Computed values

Al3GaC2O2 (space group Fmm2), +1.6% uniaxial strain along [010] | HSE06 hybrid DFT | computed bandgap 2.00 eV
rock-salt tin selenide(100) surface (space group Fm-3m, #225) | r²SCAN+rVV10 | surface ionisation energy 4.02 eV; vs expt.: SnSe (orthorhombic (GeS-type, Pnma)): surface ionisation energy 4.92 eV ((100) face, XPS secondary cut-off)
PbF2 (space group Fm-3m) | HSE06+BSE | lowest direct exciton binding energy 0.818 eV | refractive index at 589 nm including excitonic effects 2.022; vs expt.: refractive index 1.7649 (cubic, single crystal, at 600 nm)
Bi4Te3S3 (space group R3m, #160), at 300 K | r²SCAN+rVV10 | cubic anharmonic force as a percentage of the harmonic force at classical thermal displacements 19 | Γ_4ph as a percentage of Γ_total for heat-carrying phonons 10 | percentage contribution of tunneling to thermal conductivity 12
C16H20Mo6N6O22Zn (space group P-1, #2) | r²SCAN+rVV10 | layer exfoliation energy 38.5 meV/Å² | layer exfoliation energy (ΔE_exf) 42 meV/atom | single-layer ionization energy (IE) 5.43 eV | monolayer electron affinity 2.54 eV
K2TiI2Br4 (space group C2/m, #12) | r²SCAN+rVV10 shifted to the HSE06 gap | computed optical absorption onset relative to Eg 0.03 eV | photon energy at which the direct absorption coefficient reaches 10 μm⁻¹ 2.42 eV | linear absorption coefficient (direct transitions, 589 nm) 0.00 per μm | theoretical maximum power conversion efficiency of a 0.5 μm thick solar cell from direct absorption 16.2 %
C11H10MoNO4Pt (space group P-1, #2) | r²SCAN + spin-orbit coupling | valence-band spin splitting 0.00 meV | spin-splitting parameter α of the valence band 0.00 eV Å | conduction-band spin splitting 0.00 meV | linear spin-splitting coefficient of the conduction band 0.00 eV Å
W6CoMn2Ni3 (space group P4mm) | PBEsol+DMFT | maximum long-time d-shell magnetic moment in the paramagnetic phase 1.585 Bohr magnetons | max. d-shell μ_inst 2.472 Bohr magnetons | mass enhancement m*/m 2.150